Computed values

double perovskite La$_2$LiO$_6$Ru; r2SCAN and HSE06; electronic permittivity 5.06; ionic permittivity 20.0; refractive index 2.25; birefringence 0.039; reflectance below the gap 0.148; electronic polarisability 16.9 Å³ per formula unit
Cs$_3$F$_7$Si (P4/mbm); DFT (r2SCAN); electronic permittivity 2.17; ionic permittivity 5.14; refractive index 1.47; birefringence 0.005; reflectance below the gap 0.036; electronic polarisability 14.1 Å³ per formula unit
CdCl2-type nickel dioxide; hybrid DFT (HSE06); electronic permittivity 8.74; refractive index 2.96; birefringence 1.560; reflectance below the gap 0.245; electronic polarisability 5.01 Å³ per formula unit
LiCaPO4 (P31c); DFT (r2SCAN); electronic permittivity 2.67; refractive index 1.63; birefringence 0.005; reflectance below the gap 0.058; electronic polarisability 6.90 Å³ per formula unit; highest polar longitudinal frequency 1143 cm-1
AgCuF$_6$ (P312); hybrid DFT (HSE06); electronic permittivity 5.32; refractive index 2.31; birefringence 0.265; reflectance below the gap 0.156; electronic polarisability 13.4 Å³ per formula unit
Zn3V2O8 (C2/c); hybrid DFT (HSE06); electronic permittivity 3.79; refractive index 1.95; birefringence 0.018; reflectance below the gap 0.103; electronic polarisability 18.3 Å³ per formula unit
zinc orthotitanate (Zn$_2$TiO$_4$) (Imma); DFT (r2SCAN) (remark: has imaginary modes); electronic permittivity 4.97; refractive index 2.23; birefringence 0.182; reflectance below the gap 0.145; electronic polarisability 10.3 Å³ per formula unit; highest polar longitudinal frequency 732 cm-1 [lab value: Zn2TiO4 (Fd-3m): refractive index 2.17 (at 589 nm)]
O$_9$Sr$_3$W$_2$ (C2/c); hybrid DFT (HSE06); electronic permittivity 4.09; refractive index 2.02; birefringence 0.110; reflectance below the gap 0.114; electronic polarisability 21.9 Å³ per formula unit
MgSb2F12 (P-1); hybrid DFT (HSE06); electronic permittivity 2.07; refractive index 1.44; birefringence 0.005; reflectance below the gap 0.032; electronic polarisability 11.9 Å³ per formula unit
GaZrSbO6 (P42nm); hybrid DFT (HSE06); electronic permittivity 4.04; refractive index 2.01; birefringence 0.111; reflectance below the gap 0.113; electronic polarisability 12.4 Å³ per formula unit
alpha-magnesium nitride; hybrid DFT (HSE06); electronic permittivity 4.69; refractive index 2.17; birefringence 0.000; reflectance below the gap 0.136; electronic polarisability 8.07 Å³ per formula unit [lab value: Mg3N2 (Ia-3): refractive index 2.3 (film, at 886 nm, spectroscopic ellipsometry)]
C8H22Al2F2N2O8P2 (P-1); hybrid DFT (HSE06); electronic permittivity 2.23; refractive index 1.49; birefringence 0.013; reflectance below the gap 0.039; electronic polarisability 29.2 Å³ per formula unit
F$_2$O$_3$TeZn$_2$ (Pnma); hybrid DFT (HSE06); electronic permittivity 3.36; refractive index 1.83; birefringence 0.093; reflectance below the gap 0.086; electronic polarisability 10.4 Å³ per formula unit
As$_2$BCs$_3$ (C2/c); hybrid DFT (HSE06); electronic permittivity 4.45; refractive index 2.11; birefringence 0.403; reflectance below the gap 0.127; electronic polarisability 29.4 Å³ per formula unit
HfS$_6$V$_3$ (P6$_3$22); r2SCAN+U and PBEsol+U (remark: has imaginary modes); electronic permittivity 15.3; refractive index 3.91; birefringence 0.809; reflectance below the gap 0.351; electronic polarisability 37.2 Å³ per formula unit; highest polar longitudinal frequency 403 cm-1
BaAu2SiSeS3 (P1); hybrid DFT (HSE06); electronic permittivity 5.80; refractive index 2.41; birefringence 0.209; reflectance below the gap 0.171; electronic polarisability 29.1 Å³ per formula unit
Fe$_8$MnO$_{16}$Zn$_3$ (P-4m2); r2SCAN+U and HSE06; electronic permittivity 4.90; ionic permittivity 10.6; refractive index 2.21; birefringence 0.012; reflectance below the gap 0.143; electronic polarisability 41.0 Å³ per formula unit
S$_4$SrY$_2$ (Pnma); DFT (r2SCAN); electronic permittivity 5.44; ionic permittivity 10.1; refractive index 2.33; birefringence 0.070; reflectance below the gap 0.160; electronic polarisability 24.6 Å³ per formula unit
CrO$_8$P$_2$Sr (C2/m); hybrid DFT (HSE06); electronic permittivity 3.68; refractive index 1.92; birefringence 0.342; reflectance below the gap 0.099; electronic polarisability 16.7 Å³ per formula unit
K2CdP2O7 (C2/c); DFT (r2SCAN); electronic permittivity 2.64; ionic permittivity 5.22; refractive index 1.62; birefringence 0.008; reflectance below the gap 0.057; electronic polarisability 14.0 Å³ per formula unit
AsRhS (Pca2$_1$); hybrid DFT (HSE06); electronic permittivity 14.4; refractive index 3.79; birefringence 0.061; reflectance below the gap 0.340; electronic polarisability 9.56 Å³ per formula unit
Ag$_2$F$_{12}$OZr$_3$ (R-3m); hybrid DFT (HSE06); electronic permittivity 2.75; refractive index 1.66; birefringence 0.002; reflectance below the gap 0.061; electronic polarisability 20.0 Å³ per formula unit
Eu(SO4)(OH) (P21/c); r2SCAN and HSE06; electronic permittivity 3.05; ionic permittivity 8.00; refractive index 1.75; birefringence 0.020; reflectance below the gap 0.074; electronic polarisability 8.67 Å³ per formula unit
K$_3$NaO$_8$W$_2$ (C2/c); hybrid DFT (HSE06); electronic permittivity 2.53; refractive index 1.59; birefringence 0.024; reflectance below the gap 0.052; electronic polarisability 19.3 Å³ per formula unit
Ag$_5$F$_8$In (C2/m); hybrid DFT (HSE06); electronic permittivity 2.74; refractive index 1.65; birefringence 0.016; reflectance below the gap 0.061; electronic polarisability 19.2 Å³ per formula unit
B$_4$InO$_7$ (Pmn2$_1$); r2SCAN and HSE06; electronic permittivity 3.86; ionic permittivity 11.6; refractive index 1.96; birefringence 0.047; reflectance below the gap 0.106; electronic polarisability 11.8 Å³ per formula unit
Th3P4-type As$_4$Th$_3$; hybrid DFT (HSE06); electronic permittivity 19.5; refractive index 4.41; birefringence 0.000; reflectance below the gap 0.397; electronic polarisability 35.8 Å³ per formula unit
MgP2 (Pna21); hybrid DFT (HSE06); electronic permittivity 6.45; refractive index 2.54; birefringence 0.275; reflectance below the gap 0.189; electronic polarisability 10.7 Å³ per formula unit
MgO$_9$Sb$_2$Sr$_3$ (P-3m1); hybrid DFT (HSE06); electronic permittivity 3.58; refractive index 1.89; birefringence 0.005; reflectance below the gap 0.095; electronic polarisability 21.1 Å³ per formula unit
langasite-type CNGS; DFT (r2SCAN); electronic permittivity 3.36; ionic permittivity 21.6; refractive index 1.83; birefringence 0.086; reflectance below the gap 0.086; electronic polarisability 29.7 Å³ per formula unit
Bi$_2$NbRh$_2$Y (Pmn2$_1$); DFT (r2SCAN); electronic permittivity 19.3; ionic permittivity 6.79; refractive index 4.39; birefringence 0.056; reflectance below the gap 0.395; electronic polarisability 27.5 Å³ per formula unit
Sc3IrO6 (R-3); hybrid DFT (HSE06); electronic permittivity 4.49; refractive index 2.12; birefringence 0.012; reflectance below the gap 0.129; electronic polarisability 15.1 Å³ per formula unit